Calculated properties

Q: What does TASK give for TlMnF3 [Pm-3m] (+2% uniaxial strain along [001])?
A: The largest spin moment on one atom is 4.674 μB.
Experiment gives unstrained TlMnF3 (Pm-3m) an ordered moment of 4.9 μB (for Mn, neutron powder diffraction).

Task: estimate the r2SCAN result for zinc-blende ZnS [F-43m].
Answer: powder d 8.42 pm/V, largest d with pump and harmonic polarised alike 11.5 pm/V, refractive index 2.33 and Miller ratio 0.097 pm/V
In experiments on it, the refractive index is 2.37 (at 589 nm).